formula & space group & lab value & theory & remark & result \\
\hline
BaSr2Sb2 & P-3m1 & - & r2SCAN+SOC & The undoped crystal's own electrons and holes change the coefficient by 10 μV/K or more up to 10¹⁸ per cm³ at 900 K, and the second set's often at heavier doping and lower temperature too. Those values hang on the gap, and on giving electrons and holes the same relaxation time. r2SCAN usually makes a gap too narrow. HSE06 gives these bands a gap of 1.58 eV & undoped conductivity over relaxation time (a, 900 K) 0.0019 ×10¹⁸ per Ω m s; undoped conductivity over relaxation time (c, 900 K) 0.0028 ×10¹⁸ per Ω m s \\
CdP₂ & Pna2₁, no. 33 & CdP2 (P43212): refractive index = 3.422 (single crystal, at 632.8 nm, in the basal plane, 293 K); CdP2 (tetragonal): electronic permittivity = 7.7 (single crystal, along c, 300 K, infrared reflectivity oscillator fit) & r2SCAN & - & lowest optical phonon at the zone centre (negative if imaginary) 57.28 cm⁻¹; mean electronic relative permittivity 8.754; long-wavelength refractive index (mean over directions) 2.959 \\